Simulation summary

With r²SCAN, we obtain for the barium titanium nitride BaTiN2 (P21/c, No. 14) a total magnetic moment per atom of 0.0 μB per atom. With r2SCAN+U+rVV10, we obtain for the lithium thallium manganese chloride LiTlMnCl6 (P312, No. 149) an energy separation to the next valence band of the same spin of 0.00 eV. Calculations on the Ba-Pt-Cu-Sn compound Ba2Pt3CuSn4 (P-4m2, No. 115) with r²SCAN yield a DOS at E_F with SOC of 0.48 per eV per atom. With r2SCAN+rVV10, we obtain for a NbSe2 (0001) [P63/mmc]/TiSe (10-10) [P63/mmc] junction a work of separation per unit area of 0.395 J m⁻², a minimum distance across the interface d_min of 2.87 Å and a contact potential across the interface of 1.77 eV. Calculations on a GaSb (110) [F-43m]/RbI (100) [Fm-3m] junction, fit 2 with r2SCAN+rVV10 with HSE06 band edges yield a VBO (GaSb − RbI) of 2.03 eV and a CBO (GaSb − RbI) of -1.96 eV. Calculations on Ba2P2TeO9 (P-1, No. 2) with diffusion Monte Carlo on cohesion (with LDA's fixed nodes, against r2SCAN+rVV10) yield a DMC correction to the cohesive energy of -0.26 eV/atom. With r²SCAN, we obtain for the zirconium nickel tin hydride Zr6NiSn2H10 (P-62c, No. 190) a mean imaginary part of the interband dielectric function from 800 to 2500 nm of 41. With r2SCAN+rVV10, we obtain for the La-Ga-Bi compound LaGaBi2 (P4/mmm, No. 123) a reflectance at 450 nm of 61 %, a reflectance at 550 nm of 66 %, a reflectance at 633 nm of 69 % and a reflectance at 650 nm of 69 %. With HISS, we obtain for MoB (I41/amd) an electronic density of states near the Fermi level (within about 0.2 eV) of 0.260 states/eV per atom. With r2SCAN+U, we obtain for LiMn2GeO6 (P1) a total magnetic moment per atom of 0.0 μB per atom. With r2SCAN with spin–orbit coupling, we obtain for Ag2CuPSe4 (I-4, No. 82) (remark: The undoped crystal's own electrons and holes change the coefficient by 10 μV/K or more up to 10¹⁸ per cm³ at 600 K and up to 10¹⁹ at 900 K, and the second set's often at heavier doping and lower temperature too. Those values, of which some even have their sign reversed, hang on the gap, and on giving electrons and holes the same relaxation time. r2SCAN usually makes a gap too narrow. HSE06 gives these bands a gap of 1.22 eV) an intrinsic S_aa(600 K) of -325 μV/K, an intrinsic S_aa(900 K) of -214 μV/K, an undoped thermopower at 600 K with ∇T along c of -351 μV/K and an undoped thermopower at 900 K with ∇T along c of -227 μV/K. Calculations on Tl2ZnI4 (P21) with r2SCAN+rVV10 shifted to the HSE06 gap yield a lowest photon energy with direct absorption coefficient α_dir ≥ 1 μm⁻¹ of 3.70 eV, a calculated excess of the optical onset over the energy gap of 0.15 eV, a lowest photon energy with direct absorption coefficient α_dir ≥ 10 μm⁻¹ of 3.98 eV, a direct contribution to the absorption coefficient at 589 nm of 0.00 per μm and an ideal solar cell efficiency η (thickness L = 0.5 μm, direct absorption) of 0.6 %. With r²SCAN, we obtain for Cs2Cd2F4BrCl (I4mm, No. 107) (with the lattice vectors of Rb2Cd2F4BrCl) (remark: without LO-TO splitting) a highest optical phonon frequency at Γ of 450 cm^-1. With HSE06, we obtain for a F atom occupying an O lattice site in SrZnSn(PO4)2 (P-1, No. 2) (2i position, fractional coordinates 0.17, 0.49, 0.39) a transition level (+/−) above E_v of 3.10 eV and a transition level (+/−) below E_c of 1.43 eV. Calculations on a two-dimensional structure of tin tungsten molybdenum sulfide Sn2WMo2S10 (Cm, No. 8) (layer count 2) with rVV10 yield a cleaving energy of 0.4 J m⁻². With HSE06, we obtain for the mercury cadmium telluride HgCd2Te3 (Cc, No. 9) a calculated E_g of 1.0 eV. Calculations on β-BaZrF6 with r2SCAN shifted to the HSE06 gap yield a refractive index n (λ → ∞) of 1.55, an ion-clamped dielectric constant of 2.39, a real refractive index (589 nm) of 1.56, a long-wavelength refractive-index anisotropy of 0.021, a birefringence Δn at 589 nm of 0.022 and an Abbe value of 83. As measured, AgF (Fm-3m) has a volume of 14.89 Å³/atom (diffraction). Calculations on rock salt AgF with rVV10 yield a mean atomic volume of 15 Å^3/atom. With r²SCAN, we obtain for the (112) face of Sc-Pt compound Sc2Pt (Pnma, No. 62) a work function φ of 3.5 eV. Calculations on BaSr4Ca4 (I4/mmm) with r²SCAN (remark: metallic, and in good metals electrons carry most of the heat) yield a ratio of bulk modulus to shear modulus of 1.87, a P-wave velocity V_P of 3.14 km/s, a S-wave velocity V_S of 1.75 km/s, an average elastic wave velocity v_m of 1.95 km/s, a Debye temp. of 156 K and a κ_min of 0.27 W/mK. With r²SCAN, we obtain for V3CrRu4 (Pmmm) a mean atomic volume of 13 Å^3/atom. With r²SCAN, we obtain for BaInGe2 (Pnma) a plasma frequency of 2.30 eV, a √⟨v_F²⟩ of 3.58 ×10⁵ m/s, an electrical resistivity times electron MFP of 36.2 ×10⁻¹⁶ Ω m², a lowest Drude plasma frequency of 1.07 eV, a plasma frequency along the direction where it is highest of 3.58 eV and a ρ_0λ along the best axis of 16.0 ×10⁻¹⁶ Ω m². Calculations on MgCr2V2S8 (Imm2) with HSE06 yield a calculated E_g of 0.8 eV. Calculations on the francium iron telluride FrFe2Te3 (Cmcm, No. 63) with r2SCAN+rVV10 yield an E_above_hull of 0.0 meV atom⁻¹, a volumetric mass density of 5.94 g cm⁻³ and a formation energy with SOC of -0.494 eV/atom. With r2SCAN with spin–orbit coupling, we obtain for p-type transport in PbFCl-type BaHBr a maximum power factor per unit relaxation time (PF/τ) at room temperature of 5.6 ×10¹⁰ W/(m K² s), a maximum power factor per unit relaxation time (PF/τ) at 600 K of 15 ×10¹⁰ W/(m K² s) and a maximum power factor per unit relaxation time (PF/τ) at 900 K of 26 ×10¹⁰ W/(m K² s). With r²SCAN, we obtain for Cs2KMn(CN)6 (P21/c, No. 14) a Cs root mean square displacement (1D RMSD) at 0 K of 0.059 Å, a K root mean square displacement (1D RMSD) at 0 K of 0.066 Å, a Mn root mean square displacement (1D RMSD) at 0 K of 0.051 Å, a C root mean square displacement (1D RMSD) at 0 K of 0.075 Å and a N root mean square displacement (1D RMSD) at 0 K of 0.094 Å. Calculations on Al6P2AsSb3 (P3m1) (+3% biaxial strain in the (11-20) plane) with PBEsol yield a lowest Γ-point phonon frequency excluding acoustic modes (imaginary reported as negative) of 34.93 cm^-1. Calculations on a disordered solid solution of VInO3 (C2/c, No. 15) with r2SCAN+U yield a mean V–O NN distance of 2.06 Å and a mean In–O NN distance of 2.18 Å. Calculations on the Sr-Cd-In compound SrCd2In (Amm2, No. 38) with r²SCAN yield a compression modulus of 42 GPa. With HSEsol, we obtain for the (100) face of Ca-Au-Ga compound CaAuGa (C2/m, No. 12) (7.7 Å thick film) a work function φ of 2.9 eV. With HSE06 with spin–orbit coupling, we obtain for holes in ZnP (Pbca) a Seebeck coefficient (1e+18 cm⁻³ doping, 300 K) of 462 μV/K, a Seebeck coefficient (1e+19 cm⁻³ doping, 300 K) of 266 μV/K, a Seebeck coefficient (1e+20 cm⁻³ doping, 300 K) of 94 μV/K and a Seebeck coefficient (1e+21 cm⁻³ doping, 300 K) of 21 μV/K. With r2SCAN with spin–orbit coupling, we obtain for electrons in the conduction band of AgTeSe3 (C2/m, No. 12) (remark: The undoped crystal's own electrons and holes change the coefficient by 10 μV/K or more up to 10²⁰ per cm³ at 300 K, up to 10²⁰ at 600 K and up to 10²⁰ at 900 K, and the second set's often at heavier doping and lower temperature too. Those values hang on the overlap, and on giving electrons and holes the same relaxation time. r2SCAN can close a real gap. HSE06 gives these bands a gap of 0.16 eV) a Seebeck coefficient (1e+18 cm⁻³ doping, 300 K) of -17 μV/K, a Seebeck coefficient (1e+19 cm⁻³ doping, 300 K) of -24 μV/K, a Seebeck coefficient (1e+20 cm⁻³ doping, 300 K) of -68 μV/K and a Seebeck coefficient (1e+21 cm⁻³ doping, 300 K) of -20 μV/K.